GGA-PBEsol gives D022 niobium trialuminide (I4/mmm) a bulk modulus B of 134 GPa. GGA-PBEsol gives HgZn2Se2Te (P3m1) a bulk modulus B of 54 GPa. In the lab, unstrained BaS (Fm-3m) shows a bulk modulus of 55.1 GPa (diamond-anvil powder XRD). GGA-PBEsol predicts that rock-salt BaS (Fm-3m) (-2.4% biaxial strain in the (110) plane) has a bulk modulus B of 53 GPa. r2SCAN+U gives AlU3O6(OH)6 (R-3) a bulk modulus B of 54 GPa. GGA-PBEsol predicts that the niobium titanium carbide Nb2TiC3 (P-3m1) has a bulk modulus B of 301 GPa. r2SCAN+U predicts that the aluminum chromium oxide AlCr3O6 (R3) has a bulk modulus B of 238 GPa. r²SCAN predicts that TiWC (I-4m2) has a bulk modulus B of 227 GPa. GGA-PBE gives intermetallic LaCoAl4 (Pmma) a bulk modulus B of 86 GPa. GGA-PBEsol predicts that cubic trilithium antimonide (uniaxial [110] strain of +1.6%) has a bulk modulus B of 33 GPa. PET-OMat-S (machine-learned potential) gives TiHfCN (P4/mmm) a bulk modulus B of 246 GPa. GGA-PBE gives BaMg2Al2N4 (P4/m) a bulk modulus B of 123 GPa. GGA-PBEsol predicts that the hafnium niobium carbide HfNbC2 (P4/mmm) (SL with (m, n) = (1, 1)) has a bulk modulus B of 285 GPa. Experiment gives Cd3P2 (P42/nmc) a bulk modulus of 64.7 GPa (powder, 295 K, synchrotron X-ray diffraction in a diamond-anvil cell). r2SCAN+rVV10 gives tricadmium diphosphide (Cd3P2) (Pn-3m) a bulk modulus B of 65 GPa. MACE-MPA-0 (machine-learned potential) predicts that the vanadium tantalum niobium carbide V2TaNbC4 (P4/mmm) has a bulk modulus B of 317 GPa. PBE+D3(BJ) gives ScSbSe2Te (R3m) a bulk modulus B of 43 GPa. GFN1-xTB (tight binding) predicts that the tin silicide SnSi5 (I-4m2) has a bulk modulus B of 81 GPa. In experiments on SrO (Fm-3m) at ambient pressure, the bulk modulus is 91 GPa. PET-OMAD-S (machine-learned potential) predicts that B1 strontium monoxide (under 3 GPa) has a bulk modulus B of 99 GPa. GGA-PBE predicts that B2 CaCd (Pm-3m) has a bulk modulus B of 32 GPa. r2SCAN+rVV10 predicts that disodium trititanate (Na2Ti3O7) (P21/m) has a bulk modulus B of 108 GPa. LDA gives ScGaPAs (R3m) (lattice fixed to that of InGaPAs) a bulk modulus B of 73 GPa. r²SCAN predicts that Ta2NbCN2 (Amm2) has a bulk modulus B of 306 GPa. GGA-PBE predicts that In2BP3 (I-4m2) has a bulk modulus B of 79 GPa. MACE-MPA-0 (machine-learned potential) predicts that intermetallic NbRhCoAl (P4mm) has a bulk modulus B of 202 GPa. GGA-PBEsol gives TiSiCN (P4/mmm) a bulk modulus B of 228 GPa.